At the r²SCAN+rVV10 level, TlKS [P21/m] shows a formation enthalpy of -0.88 eV atom⁻¹. According to r2SCAN, AlZn4La2Ge3 [P-4m2] has a formation enthalpy of -0.52 eV atom⁻¹. At the r2SCAN level, LaCO [C2/m] shows a formation enthalpy of -2.13 eV atom⁻¹. Measurements on it find a formation enthalpy of -1339 kJ/mol for La2O2C2 (CO equilibrium pressure over La2O3 + C). According to PBEsol, Cd3ZnS4 [I-42m] has a formation enthalpy of -0.69 eV atom⁻¹. At the r2SCAN level, MnPt6Cu [Fm-3m] shows a formation enthalpy of -0.31 eV atom⁻¹. At the HSE06 level, W5Ta4 [P-3m1] shows a formation enthalpy of -0.11 eV atom⁻¹. According to optB88-vdW, NbTi3Ge2 [I4mm] has a formation enthalpy of -0.50 eV atom⁻¹. According to r2SCAN, a configurationally random alloy of MgGe0.125Si0.875As2 [I-42d] has a formation enthalpy of -0.41 eV atom⁻¹. According to HSE06+D3(BJ), Nb4S7Se [Cm] has a formation enthalpy of -1.23 eV atom⁻¹. According to r2SCAN, RbCsSe6 [P1] has a formation enthalpy of -0.63 eV atom⁻¹. At the TM level, Mg3S2Se [Cc] shows a formation enthalpy of -1.39 eV atom⁻¹. At the r2SCAN level, Cu2LaSr2Si2S [R-3m] shows a formation enthalpy of -1.01 eV atom⁻¹. According to r2SCAN, GaLa3 [Pm-3m] has a formation enthalpy of -0.31 eV atom⁻¹. According to r²SCAN+rVV10, lead selenide [I4/mmm] has a formation enthalpy of -0.58 eV atom⁻¹. When PbSe (Fm-3m) is measured, the formation enthalpy is -102.9 kJ/mol (298 K). At the r²SCAN+rVV10 level, C28H24N2O2S [C2] shows a formation enthalpy of -0.06 eV atom⁻¹. According to r2SCAN, RuAs3O9 [P-1] has a formation enthalpy of -1.15 eV atom⁻¹. According to r2SCAN, AlLa3Si2 [Pnma] has a formation enthalpy of -0.69 eV atom⁻¹. According to r2SCAN, Ga2MnSc8 [Immm] has a formation enthalpy of -0.25 eV atom⁻¹. At the PBEsol level, CuNi2Hf [P4/mmm] shows a formation enthalpy of -0.31 eV atom⁻¹. At the r2SCAN level, Cu2Ni3 [R-3m] shows a formation enthalpy of 0.02 eV atom⁻¹. According to r2SCAN, Zn3TiHf2 [P4/mmm] has a formation enthalpy of -0.23 eV atom⁻¹. According to r²SCAN+rVV10, Mo2ZrO7 [P21] has a formation enthalpy of -2.59 eV atom⁻¹. According to r2SCAN, RhErSr3O6 [R-3c] has a formation enthalpy of -2.85 eV atom⁻¹. At the r2SCAN level, CaSr4Ba7 [C2/m] shows a formation enthalpy of -0.01 eV atom⁻¹.